Calculated properties

Ta3Cr (Immm), on the lattice of V3Cr
functional: MACE-MPA-0 (machine-learned potential)
lowest q = 0 optical phonon frequency ν_opt (minus sign if imaginary): 128.7 cm⁻¹

YBiO3 (R-3), (0001)-oriented surface, 4.9 Å thick layer
functional: MS1
calculated Eg^dir: 2.082 eV
measured: YBiO3 (defective fluorite-type cubic, Fm-3m): smallest direct gap = 3.6 eV (film, spectroscopic ellipsometry and optical transmission)

CuAu-ordered CuAlS2, Al vacancy, in the growth limit that most favours this defect
functional: r²SCAN with HSE06 band edges
E_form at the VBM (q = -3): 5.49 eV

NbV2Te6 (C2/m)
functional: r²SCAN+rVV10
NN V–Te separation: 2.68 Å
NN Nb–Te separation: 2.79 Å

Hf2Pd2In (P4/mbm)
functional: r2SCAN meta-GGA
G-modulus: 58.3 GPa
modulus of elasticity: 154 GPa
Poisson's ratio ν: 0.33
theoretical density: 12 g cm⁻³
bulk modulus B: 147 GPa
universal anisotropy factor AU: 0.15

HfRuI6 (P-31m)
functional: r²SCAN+rVV10 shifted to the HSE06 gap
real part of the refractive index at 589 nm with the electric field perpendicular to c: 2.46
refractive index along the c axis at 589 nm: 2.84

MgS/Zn0.9375Hg0.0625Se heterostructure on a (001) GaAs substrate
functional: HSE06 + SOC
conduction-band edge of Zn0.9375Hg0.0625Se above that of MgS: -0.751 eV
valence-band edge of MgS above that of Zn0.9375Hg0.0625Se: -1.71 eV
calculated band gap Eg of MgS: 4.53 eV
calculated band gap Eg of Zn0.9375Hg0.0625Se: 2.07 eV

CsBiMgI6 (P312)
functional: r²SCAN+rVV10
Cs 5p PDOS per atom integrated over occupied states: 6.0
occupied Cs 5p band centre relative to the VBM: -7.27 eV
Bi 6s PDOS per atom integrated over occupied states: 2.0
occupied Bi 6s band centre relative to the VBM: -9.85 eV
Bi 6p PDOS per atom integrated over occupied states: 2.3
I 5p PDOS per atom integrated over occupied states: 5.5

AgB4O6F (C2)
functional: r2SCAN meta-GGA
high-frequency dielectric constant: 2.51
ionic permittivity: 2.60
optical refractive index: 1.58
n_max − n_min: 0.161
below-gap reflectance: 0.051
electronic polarizability αe: 11.1 Å³ per formula unit

ZnTaN2 (P3m1)
functional: r2SCAN meta-GGA
formation energy from the elements: -0.79 eV/atom

Hf3Pb (Pm-3m)
functional: revTPSS
volume per atom: 21.6 Å³ per atom

ScPt6Ga (P4/mmm)
functional: r2SCAN meta-GGA
real part of the dielectric function at 633 nm: 7.7
imaginary dielectric function ε2(633 nm): 29